DFT results

Formula & Space group & Case & measured & Theory & Theoretical bandgap energy [eV] \\
\hline
tetragonal ScRhAu$_2$ & I4/mmm & - & - & DFT-HSE06 & 0.00 \\
SrThBr6 & C2/m & - & - & DFT-HSE06 & 5.00 \\
rhombohedral Sc$_2$CdO$_4$ & R3m & - & - & PBEsol0 & 4.37 \\
triclinic SnGe$_7$Si$_4$ & P1 & -0.8% biaxial strain in the (001) plane & - & DFT-HSE06 & 0.89 \\
trigonal ordered GaTe$_{0.5}$Se$_{0.5}$ & P3m1 & - & GaTe0.5Se0.5 (alloy, monoclinic, C2/m): band gap 1.8 eV (nanostructure, photoluminescence) & r2SCAN+D3(BJ) & 0.88 \\
triclinic C$_{18}$H$_{24}$I$_2$ & P-1 & - & - & DFT-HSE06 & 4.29 \\
Ca4PdGe & C2/c & - & - & DFT-r2SCAN & 0.00 \\
Ag2Zn2SiO5 & P-1 & - & - & DFT-r2SCAN & 0.47 \\
monoclinic GeBiSe & C2/m & on the lattice of GeSbSe & - & rev-vdW-DF2 & 0.00 \\
chalcopyrite copper aluminum ditelluride & - & +1.6% uniaxial strain along [100], other dimensions held & unstrained CuAlTe2 (I-42d): band gap 2.06 eV & DFT (LDA) & 1.13 \\
rhombohedral Sb$_2$SiTe$_4$ & R-3m & - & - & r2SCAN+rVV10 & 0.20 \\
monoclinic ordered SrZr$_{0.5}$Ti$_{0.5}$O$_3$ & Pm & - & - & vdW-DF3-opt2 & 3.72 \\
tetragonal Ca$_2$PbSnTe$_4$ & P4/mmm & - & - & r2SCAN+rVV10 & 0.61 \\
NaCuAl2Se4 & I-4 & - & - & LC-ωPBE & 7.62 \\
RbKSiTeS2 & C2/m & - & - & DFT-HSE06 & 3.06 \\
triclinic C$_{24}$H$_{34}$N$_4$O$_6$ & P-1 & - & - & r2SCAN+rVV10 & 3.57 \\